{"formula": "orthorhombic CaLaPdSi₃", "sg": "No. 69", "xc": "r²SCAN", "unscreened Drude plasma frequency ħω_p [eV]": 1.91, "lowest unscreened intraband plasma energy over electric-field directions [eV]": 1.58, "lowest plasmon energy [eV]": 14.02, "fraction of incident sunlight absorbed by an opaque specimen [%]": 53, "light transmittance τ_v of a 10 nm layer [%]": 25, "spectral width of the hyperbolic regime [eV]": 0.00}
{"formula": "a-As₂₂Te₃₈Se₄₀ (at.%)", "xc": "r²SCAN with HSE06's shift", "remark": "a learned potential made the glass", "refractive index at a wavelength of 1550 nm": 3.785}
{"formula": "cubic Li₃GaN₂ (lithium gallium nitride)", "sg": "No. 206", "case": "under biaxial strain of -1% in the (110) plane", "xc": "r²SCAN", "volume [Å3/atom]": 9, "experimental value": "unstrained Li3GaN2 (Ia-3): volume 9.20 Å³/atom (diffraction)"}
{"formula": "orthorhombic Ti₅Ir", "sg": "No. 65", "xc": "GGA-PBEsol", "lowest zone-center optical phonon frequency (negative if imaginary) [1/cm]": 99.56}
{"formula": "monoclinic ScZr₅N₄", "sg": "No. 12", "case": "(001) surface plane, terminated by a half layer of Zr, with Zr and N beneath", "xc": "r²SCAN", "specific surface energy [J/m^2]": 2.1}
{"formula": "orthorhombic RbLiHfS₃", "sg": "No. 63", "case": "600 K", "xc": "r²SCAN", "median heat-carrier MFP [nm]": 9.1, "median heat-carrier speed [km s⁻¹]": 2.2, "median relaxation time τ of the heat carriers [ps]": 4.8}
{"formula": "rhombohedral NaLi₃MnN₃", "sg": "No. 148", "xc": "r²SCAN", "EFG tensor eigenvalue V_zz for N [×10²¹ V/m²]": 2.91, "(V_xx − V_yy)/V_zz at the N site": 0.30, "magnitude of C_Q(N) [MHz]": 1.44, "max. NQR freq. (N) [MHz]": 1.19}
{"formula": "tetragonal SiGe₇", "sg": "No. 121", "xc": "GGA-PBEsol", "lowest zone-center optical phonon frequency (negative if imaginary) [1/cm]": 76.08, "lattice thermal conductivity at 300 K, averaged over x, y and z [W m-1 K-1]": 37.55, "in-plane (⊥ c) lattice thermal conductivity at 300 K [W m-1 K-1]": 37.98, "lattice contribution to the c-axis thermal conductivity at 300 K [W m-1 K-1]": 36.70, "directionally averaged lattice thermal conductivity at 300 K without isotope scattering [W m-1 K-1]": 41.58}
{"formula": "orthorhombic Cs₃Pt₂O₄", "sg": "No. 63", "xc": "HSE06", "calculated energy gap [eV]": 1.1}
{"formula": "monoclinic CuV₃O₈", "sg": "No. 8", "xc": "r²SCAN", "modulus of rigidity (G) [GPa]": 26.1, "modulus of elasticity in tension [GPa]": 70.6, "Poisson coefficient": 0.35, "ρ [g/cm3]": 3.86, "inverse volume compressibility [GPa]": 53.0}
{"formula": "tetragonal MnPt₄", "sg": "No. 87", "xc": "r²SCAN", "Fermi-level density of states g(E_F) in the presence of SOC [per eV per atom]": 0.99, "cohesive energy E_c including the spin-orbit interaction [eV per atom]": 5.10}
{"formula": "trigonal Mg₂Y₃Zn", "sg": "No. 164", "xc": "GGA-PBEsol", "lowest zone-center optical phonon frequency (negative if imaginary) [1/cm]": 71.91, "ρ_ph(300 K) in the ab plane [μΩ·cm]": 68.69, "c-axis resistivity due to electron-phonon scattering at 300 K [μΩ·cm]": 94.04, "total EPC strength λ": 0.532, "electron mean free path at 300 K [nm]": 2.158}
{"formula": "monoclinic La₆Ga₂C", "sg": "No. 14", "xc": "r²SCAN", "Fermi-level density of states [per eV per atom]": 0.86}
{"formula": "CsSn3Br7", "sg": "C2/m", "xc": "r²SCAN+rVV10 shifted to the HSE06 gap", "calculated absorption onset relative to the band gap [eV]": 0.16, "E_onset (direct absorption, α = 10/μm) [eV]": 2.91, "α at 589 nm (direct transitions only) [per μm]": 0.00, "theoretical maximum power conversion efficiency of a 0.5 μm thick solar cell from direct absorption [%]": 8.4}
{"formula": "hexagonal Ti₅Ga₄", "sg": "No. 193", "xc": "r²SCAN", "magnetization M [μ_B/atom]": 0.3}
{"formula": "monoclinic Rb₂TlPuCl₆", "sg": "No. 14", "xc": "r²SCAN+rVV10", "ρ [g/cm3]": 4.18}